Simulation summary

scandium aluminate perovskite (ScAlO3); DFT (r2SCAN); V(300 K): 9.40 Å³/atom; mass density at 300 K: 4.24 g/cm3; bulk modulus without zero-point or thermal effects: 226 GPa; bulk modulus at 0 K: 219 GPa; bulk modulus at 300 K: 217 GPa; isobaric heat capacity at 300 K: 88.5 J/(mol K); vs measured: volume = 9.30 Å³/atom (diffraction), density = 4.28 g/cm³ (perovskite), bulk modulus = 218 GPa (isothermal equation of state from diffraction to 5.2 GPa)